We ran r²SCAN+D4 on GaGe<sub>2</sub>As (R3m) and found that its holes' least distance to the next band, among the states near their edge is 0.00 eV, its hole mass in the lightest direction is 0.23 mₑ, its hole mass in the heaviest direction is 0.53 mₑ, its holes' distance to the next band at their edge is 0.00 eV, its mean mass of the heavier carrier is 0.29 mₑ and its contrast between the electrons' and the holes' directions is 3.2. When Sb<sub>3</sub>AsO<sub>2</sub>S<sub>4</sub> (P-1) is calculated with r²SCAN+D4, the holes' least distance to the next band, among the states near their edge is 0.32 eV, the hole mass in the lightest direction is 0.72 mₑ, the hole mass in the heaviest direction is 28.52 mₑ, the holes' distance to the next band at their edge is 0.54 eV, the mean hole mass within the layers is 2.03 mₑ and the distance from the electrons' edge to the other spin's is 0.00 eV. In experiments on WS2 (single layer, P63/mmc), the hole mass is 0.4 m_e (monolayer, film, 110 K, ARPES). We ran r²SCAN+D4 on WS<sub>2</sub> (P-6m2) and found that its holes' least distance to the next band, among the states near their edge is 2.03 eV, its hole mass in the lightest direction is 0.66 mₑ, its hole mass in the heaviest direction is 1.08 mₑ, its holes' distance to the next band at their edge is 2.18 eV and its mean electron mass within the layers is 0.46 mₑ. When YOI (C2/m) is calculated with r²SCAN+D4, the holes' least distance to the next band, among the states near their edge is 0.02 eV, the hole mass in the lightest direction is 0.35 mₑ, the hole mass in the heaviest direction is 38.48 mₑ, the holes' distance to the next band at their edge is 0.09 eV and the mean hole mass within the layers is 0.70 mₑ. When AgCuI<sub>2</sub> (P-4m2) is calculated with r²SCAN+D4, the holes' least distance to the next band, among the states near their edge is 0.00 eV, the hole mass in the lightest direction is 1.43 mₑ, the hole mass in the heaviest direction is 11.34 mₑ, the holes' distance to the next band at their edge is 0.00 eV, the greatest mass of either carrier in any direction is 11.34 mₑ and the greater of the two carriers' density-of-states masses is 3.29 mₑ. We ran r²SCAN+D4 on YSI (Pmmn) and found that its holes' least distance to the next band, among the states near their edge is 0.00 eV, its hole mass in the lightest direction is 0.83 mₑ, its hole mass in the heaviest direction is 1.42 mₑ, its holes' distance to the next band at their edge is 0.20 eV, its ratio of the heaviest to the lightest electron mass within the layers is 1.2 and its electron mass in the lightest direction within the layers is 1.06 mₑ. We ran r²SCAN+D4 on β-PtI<sub>2</sub> and found that its holes' least distance to the next band, among the states near their edge is 0.00 eV, its hole mass in the lightest direction is 1.55 mₑ, its hole mass in the heaviest direction is 5.17 mₑ, its holes' distance to the next band at their edge is 0.18 eV and its limited density-of-states mass of the electrons is 2.62 mₑ.